Calculated properties

r2SCAN run on AlB2-type MgB2 in P6/mmm, -1.5% uniaxial strain along [11-20] finished: volume per atom = 9 A^3/atom; vs lab value: unstrained MgB2 (P6/mmm): volume = 9.68 Å³/atom (diffraction)
PBEsol run on hexagonal close-packed zinc, at p = 15 GPa finished: volume per atom = 12 A^3/atom; vs lab value: Zn (P63/mmc) at ambient pressure: volume = 15.21 Å³/atom (diffraction)
r2SCAN+rVV10 run on Lu3Ag3Sn2Se8 in R-3m finished: volume per atom = 24 A^3/atom
r2SCAN+rVV10 run on InCuSeS in I212121, #24 finished: volume per atom = 23 A^3/atom
MACE-MPA-0 (machine-learned potential) run on HfTiCN in P4/mmm, #123 finished: volume per atom = 11 A^3/atom
PET-OMat-S+D3(BJ) (machine-learned potential) run on ScAlGaN3 in P3m1 finished: volume per atom = 10 A^3/atom
PET-OMAD-S (machine-learned potential) run on V3W in Fm-3m finished: volume per atom = 14 A^3/atom
r2SCAN+U run on CdCr2O7 in R-3c, no spin finished: volume per atom = 18 A^3/atom